Simulation summary

MgRbAsI₆ in P312, Li_Mg center / r²SCAN+rVV10 with HSE06 band edges (remark: further charges may be stable) / no. of unpaired e⁻ (charge 0) 1 / no. of unpaired e⁻ (charge -1) 0.00
Cu4TiTe4 in I-42m, at 300 K / DFT (r2SCAN) / median phonon mean free path for heat conduction 82 nm / median group velocity of heat-carrying phonons 1.9 km/s / median lifetime of the phonons responsible for heat conduction 43 ps
AlGa₂La₂ in C2/m / DFT (r2SCAN) / rigidity modulus 29.5 GPa / Young's modulus 75.5 GPa / lateral contraction ratio ν 0.28 / mass density 5.85 g/cc / hydrostatic bulk modulus 55.6 GPa / Ranganathan–Ostoja-Starzewski anisotropy index 3.2
SnV₆Si in Pm-3 / DFT (r2SCAN) (remark: the magnetic order is undecided) / highest magnetic moment on any atom 0.17 Bohr magnetons / spontaneous magnetization 0.15 T / absolute value of the spin polarization at E_F 46 % / energetic preference for ferromagnetism over the lowest-lying alternative ordering 4 meV per magnetic atom
WP₂(111) covered by Bi(0001) / r²SCAN+rVV10 / work of separation W_sep 0.853 J/m² / shortest interatomic distance across the interface 2.81 Å / work function difference (Bi minus WP₂) -0.696 eV
W₃O₁₃P₂ in P-62m / DFT (PBEsol) / net magnetic moment μ 0.00 μB per atom
Mo₂Zr₉Ba₁₂O₃₆ in R-3m / r²SCAN (on a learned potential's structures, which DFT didn't relax again where its forces were small, with any size correction from that potential's own relaxations) / interstitial Cu migration barrier along the lowest-energy path 0.88 eV
AlGdO₃ perovskite, O 1s, reference: IrO2, in space group 136 / DFT (r2SCAN) / E_B referred to the valence-band maximum (VBM) 527.96 eV / XPS chemical shift -2.04 eV / core-level binding energy shift due to initial-state effects -3.97 eV / final-state part of the XPS binding energy shift 1.93 eV
Mn₂Sr₃O₅Cl₂ in I4/mmm / hybrid DFT (HSE06) / calculated E_gap 0.00 eV
Tb₂CuS₂O₁₄Te₂ in P-1 / DFT (r2SCAN) / rms displacement of Te along the a axis at 298 K 0.072 Å / b-axis RMS displacement of Te at 298 K 0.082 Å / root mean square atomic displacement (Te, ∥ c, 298 K) 0.079 Å / rms displacement of S along the a axis at 298 K 0.085 Å / b-axis RMS displacement of S at 298 K 0.078 Å / root mean square atomic displacement (S, ∥ c, 298 K) 0.080 Å
BiPd₂ in Cmc2₁ / DFT (r2SCAN) / DOS(E_F) 0.27 per eV per atom
ScNb2Ga2 in P4/mbm / DFT (r2SCAN) / colour parameter L* 73 / color coordinate a* 2 / b* coordinate in CIELAB colour space 0.00 / chroma C* 2
Sr2Zn3Al in Cm / DFT (r2SCAN) / volume per atom 24.1 Å3/atom
ThSO₆H₂ in Pnma / DFT (r2SCAN) / electron effective mass m* 36.00 m_e
RbMnNpBr6 in P-31c / r²SCAN+U+rVV10 / calculated minimum direct band gap 1.95 eV / calculated E_g^SOC 1.85 eV
1T'''-MoS2 in P31m, (2-1-13) surface / r²SCAN+rVV10 / γ_surf 0.51 J/m²
Ga₅Sc₄Si₂ in P2/m / DFT (r2SCAN) / colour parameter L* 78 / color coordinate a* 1 / b* coordinate in CIELAB colour space -1 / chroma C* 2
MgCa₃O₄ in Cmmm, Li_Mg center, Δμ at the growth limit of lowest defect ΔH_f / r²SCAN with HSE06 band edges (remark: further charges may be stable) / ΔE_f(q = +1) with the Fermi energy at the VBM 1.39 eV / ΔE_f(q = 0) with the Fermi energy at the VBM 1.06 eV / ΔE_f(q = -1) with the Fermi energy at the VBM 1.87 eV
Cd2P3Cl in C2/c, electrons / r²SCAN with spin–orbit coupling / thermopower S with 1e+18 carriers/cm³ at room temperature -428 μV K⁻¹ / thermopower S with 1e+19 carriers/cm³ at room temperature -236 μV K⁻¹ / thermopower S with 1e+20 carriers/cm³ at room temperature -84 μV K⁻¹ / thermopower S with 1e+21 carriers/cm³ at room temperature -17 μV K⁻¹
CuBaAsS₄ in I-4 / r²SCAN and r²SCAN+rVV10 / ion-clamped dielectric constant 6.37 / vibrational part of the static dielectric constant 4.32 / refractive index 2.52 / double refraction 0.184 / R (below E_g) 0.187 / electronic part of the polarisability (α_el) 28.2 Å³ per formula unit
GaNi₂Mo in P4/mmm / DFT (r2SCAN) / volume per atom 12.4 Å3/atom
Al₂Si₂O₇ in C2/m, F_O center, 2c site (0, 0, 0.5), most favorable growth conditions for this defect / r²SCAN with HSE06 band edges (remark: further charges may be stable; The perfect crystal gains by a distortion that a defect or a carrier set off in another calculation, so it is probably unstable at 0 K, and these numbers are for the undistorted form) / midgap formation energy 0.24 eV
Nb₂Mg₃O₈ in Cmce, neutral V_O center, at (0.24, 0.12, 0.49), Wyckoff 16g, in the O-rich regime / DFT (r2SCAN) / unrelaxed defect formation energy 6.53 eV / change in total magnetic moment 0.0 Bohr magnetons
Zr2V3Fe in R-3m / DFT (r2SCAN) / V quadrupolar coupling constant C_Q (absolute value) 1.99 MHz / maximum vanadium nuclear quadrupole resonance (NQR) frequency 0.415 MHz / iron electric field gradient (V_zz) -0.77 ×10²¹ V/m² / asymmetry parameter of the electric field gradient at Fe 0.00
BaMg3TiN4 in Cm, Li on Mg's site, site 2a at 0.18 0 0.56 / r²SCAN with HSE06 band edges / (0/1−) level relative to the valence band maximum 0.73 eV / (0/1−) level's depth below the conduction band minimum 2.60 eV
Ta₆BaCs₂O₃Br₁₅ in P-31c / r²SCAN+rVV10 / Ba 5d partial density of states at the Fermi level per eV per Ba atom 0.063 / Ta 5d partial density of states at the Fermi level per eV per Ta atom 1.31 / O 2p partial density of states at the Fermi level per eV per O atom 0.23 / Br 4p partial density of states at the Fermi level per eV per Br atom 0.095
MnSi(BO3)2 in R-3 / r²SCAN+U / ΔH_f -2.65 eV atom⁻¹
chalcopyrite CdGeAs₂ / r²SCAN+rVV10 (remark: without LO-TO splitting) / highest Γ-point phonon frequency 266 cm^-1; vs experiment: highest zone-centre phonon = 273.7 cm⁻¹ (room-temperature micro-Raman)
zinc-blende AlP / vdW-DF3-opt2 / aggregate shear modulus 47.1 GPa / isotropic Young's modulus 119 GPa / isotropic Poisson ratio ν 0.266 / second-order elastic constant C11 127 GPa / second-order elastic constant C12 63.8 GPa / second-order elastic constant C13 63.8 GPa
R-3m NaInSe2(10-14) on R-3m NaInS2(10-14) / r²SCAN+rVV10 / work of separation W_sep 0.805 J/m² / shortest interatomic distance across the interface 2.69 Å / interface dipole potential 0.0565 eV
Pm-3m NiAl(111) on I4/mmm Ba2ZnN2(110), fit 4 / r²SCAN+rVV10 with HSE06 band edges (remark: this method failed a lab check: a barrier's change between two metals on one substrate) / n-type SBH 0.0808 eV / p-type SBH 1.10 eV
BaO(100) covered by LaN(100) / r²SCAN+rVV10 / work of separation W_sep 1.37 J/m² / shortest interatomic distance across the interface 2.57 Å / interface dipole potential 1.19 eV